Computed values

crystal	symmetry	system	functional	remark	volume [Å^3/atom]	measured
SrLaMg2Ni	P4/mmm	-	r2SCAN	-	28.4	-
monoclinic InSbTe2	No. 11	-	rVV10	-	33.4	-
monoclinic C14H14ClNO5	No. 4	-	r2SCAN+rVV10	-	9.6	-
YPo	Fm-3m	-	HSE06	-	31.4	volume = 30.53 Å³/atom (diffraction)
rhombohedral Cs2AgSc3F12	No. 166	-	r2SCAN	-	18.0	-
B2 ZrCo	Pm-3m	-	optB86b-vdW	-	15.8	volume = 16.09 Å³/atom (diffraction)
pyrite-type NiAs2	Pa-3	-	r2SCAN	-	15.8	volume = 16.01 Å³/atom (diffraction)
InCuSb	F-43m	-	r2SCAN	-	22.1	-
Ti2Ag	I4/mmm	-	rSCAN	-	17.0	-
monoclinic Ca2NiIrO6	No. 14	-	r2SCAN	-	11.2	-
D022 TaAl3	No. 139	-	vdW-DF2	-	16.4	volume = 15.75 Å³/atom (293 K, diffraction)
orthorhombic SrCaPb	No. 62	-	r2SCAN	-	35.8	volume = 35.84 Å³/atom (diffraction)
tetragonal Cu2SiO4	No. 122	-	PBEsol	doubtful	11.1	-
orthorhombic UWC2	No. 62	-	r2SCAN	-	12.7	-
monoclinic ordered AgTe0.5Se0.5	No. 8	-	r2SCAN+rVV10	-	26.4	-
tetragonal Cs2SnI2Cl4	No. 139	-	r2SCAN+rVV10	-	34.8	-
tetragonal Ba2NiPd3Sb4	No. 115	-	r2SCAN	-	24.1	-
orthorhombic Ga5P3Se3	No. 25	-	SCAN+rVV10	-	22.1	-
LaZrNbO6	P312	-	r2SCAN	-	14.4	-
trigonal LiScTe2	No. 164	-	r2SCAN+rVV10	-	25.5	-
rhombohedral V7W	No. 166	-	r2SCAN	-	13.7	-
tetragonal ordered Mg0.25Cd0.75Te	No. 121	-	HSEsol	-	33.7	-
Y2C electride	-	(0001) in-plane biaxial strain of -0.8%	HSE06	-	22.8	unstrained Y2C (R-3m): volume = 22.71 Å³/atom (diffraction)
rhombohedral Sr2Pd6BP	No. 166	-	r2SCAN	-	17.9	-